Simulation summary

Calculations on Sm$_{6}$Co$_{2}$Ga in Immm with PBEsol+DMFT at 600 K with a fixed double counting (remark: 4f levels left out) yield a share of the density of states projected onto magnetic ions at the poorer gap edge in dynamical mean-field theory (0 if there is no gap or a wide band sets it) of 0.00 %.
Calculations on SrCaZnN$_{2}$ in I4mm with DFT (r2SCAN) yield a r2SCAN E$_{g}$ w/o SOC of 1.16 eV.
Calculations on corundum-type Co$_{4}$Nb$_{2}$O$_{9}$ with r²SCAN+U yield an average phonon frequency of the Co atoms of 197 cm⁻¹, an average phonon frequency of the Nb atoms of 242 cm⁻¹ and an average phonon frequency of the O atoms of 423 cm⁻¹.
Calculations on BiRuSe in P2$_{1}$/c with DFT (r2SCAN) yield an electron effective mass for density of states calculations of 1.9 m_e, an effective density of states in the conduction band at 300 K of 6.5e+19 cm⁻³, an energy separation to the next conduction band of 0.00 eV, a m$_{h}$ of 0.69 m_e, an effective hole mass for density of states calculations of 1.3 m_e and a N$_{V}$ (300 K) of 3.5e+19 cm⁻³.
Calculations on Ni$_{9}$ZnAs$_{2}$ in I4/mmm with DFT (r2SCAN) yield a modulus of the arsenic nuclear quadrupole coupling e²Qq/h of 3.48 MHz and a highest ν$_{NQR}$(As) of 1.74 MHz.
Calculations on electron transport in Na$_{2}$BeB$_{2}$O$_{5}$ in C2/c with r²SCAN + SOC yield a 900 K Seebeck coefficient when doped to 1e+18 carriers per cubic centimeter of -563 μV/K, a 900 K Seebeck coefficient when doped to 1e+19 carriers per cubic centimeter of -366 μV/K and a 900 K Seebeck coefficient when doped to 1e+20 carriers per cubic centimeter of -180 μV/K.
With DD-RSH-CAM, we obtain for SbI3Br2Cl6 in P-1 (at 6 GPa) a calculated minimum vertical band gap of 2.234 eV.
Calculations on K$_{2}$NaAgF$_{6}$ in Fm$\bar{3}$m with DFT (r2SCAN) yield a largest sphere-integrated spin magnetic moment of 0.97 μ_B.
Calculations on La2Ge2Se in R-3m (at 2 GPa) with DFT-PBEsol (remark: without LO-TO splitting) yield a highest phonon wavenumber at q = 0 (without LO–TO splitting) of 212 cm⁻¹.
With EAM (force field), we obtain for TiAu4 in I4/m a volume of 17.4 Å³/atom.
Calculations on ordered Sr$_{0.5}$Ca$_{0.5}$O$_{3}$ in C2 with hybrid DFT (HSE06) yield a volume of 13.4 Å³/atom.
With DFT (r2SCAN), we obtain for ZrAgZn$_{14}$ in Amm2 an ω$_{p}$ of 4.70 eV, a Fermi-surface rms average of v$_{F}$ of 7.44 ×10⁵ m/s, a bulk resistivity × electron mean free path of 18.4 ×10⁻¹⁶ Ω m², a smallest principal plasma frequency of 4.22 eV, a maximum plasma frequency of 5.21 eV and a resistivity–mean free path product along the best axis of 16.7 ×10⁻¹⁶ Ω m².
With r²SCAN+rVV10, we obtain for cubic Co$_{2}$MnSi(110) on cubic La$_{2}$Hf$_{2}$O$_{7}$(110) a shortest interatomic distance across the interface of 1.84 Å and an interfacial dipole of 1.35 eV.
Calculations on Na$_{2}$Er$_{2}$B$_{2}$TeO$_{10}$ in P2$_{1}$/c with hybrid DFT (HSE06) (remark: 4f levels left out) yield a calculated electronic band gap of 5.05 eV.
With hybrid DFT (HSE06), we obtain for Na$_{4}$Tl$_{4}$Al$_{6}$Si$_{6}$O$_{24}$BrF in R3 a calculated min. direct gap of 4.83 eV.
Experimentally, LaScO3 (Pnma) has a refractive index of 2.11 (film, ellipsometry at 400 nm). Calculations on orthorhombic LaScO3 in Pnma (+1.2% uniaxial strain along [010]) with DFT (r2SCAN) yield a minimum optical phonon frequency ω$_{min}$ at the Γ point (imaginary modes negative) of 91.65 cm⁻¹, a mean clamped-ion dielectric constant of 4.625 and a direction-averaged n(0) of 2.151.
Calculations on Na$_{4}$Ca$_{2}$SiP$_{4}$ in Cc with DFT (r2SCAN) yield an average partial charge on sodium by Bader partitioning of 0.82 e, an average partial charge on calcium by Bader partitioning of 1.42 e, an average partial charge on silicon by Bader partitioning of 1.87 e and an average partial charge on phosphorus by Bader partitioning of -1.99 e.
With hybrid DFT (HSE06), we obtain for Mn2Co2SiGe in P-6m2 (1 + 1 superlattice) a magnetic moment per atom of 1.47 μB/atom.
With DFT (r2SCAN), we obtain for Ag$_{3}$Sn$_{4}$ in C2/m a width of the photon-energy range with hyperbolic dispersion of 0.00 eV and an average imaginary part of the interband relative permittivity (800–2500 nm) of 55.
As measured, ZnV2O4 (spinel, Fd-3m) has a density of 5.17 g/cm³ (X-ray density). Calculations on ZnV$_{2}$O$_{4}$ in I4$_{1}$/a with r²SCAN+U yield a shear modulus of 71.7 GPa, a tensile modulus of 191 GPa, a Poisson's ratio of 0.33, a mass density of 5.16 g/cc, a bulk modulus −V(∂P/∂V) of 188 GPa and a universal elastic anisotropy index of 0.20.
Measurements on C3H18ClLaNO13P3 (Cc) find a volume of 9.81 Å³/atom (150 K, diffraction). With r²SCAN+rVV10, we obtain for C$_{3}$H$_{18}$ClLaNO$_{13}$P$_{3}$ in Cc a volume of 9.5 Å³/atom.
With DFT (r2SCAN), we obtain for DyNi4Si in Cmmm, #65 an elastic stiffness C11 of 261 GPa, an elastic stiffness C12 of 105 GPa, an elastic stiffness C13 of 115 GPa, an elastic stiffness C22 of 289 GPa, an elastic stiffness C23 of 119 GPa and an elastic stiffness C33 of 326 GPa.
With r²SCAN+rVV10, we obtain for Ag3ThBr2Cl6 in C2/m a ρλ product along the least favorable axis of 72.7 ×10⁻¹⁶ Ω m².
With DFT (r2SCAN), we obtain for Ti8TaNb2 in C2/m a magnetic moment per atom of 0.22 μB/atom.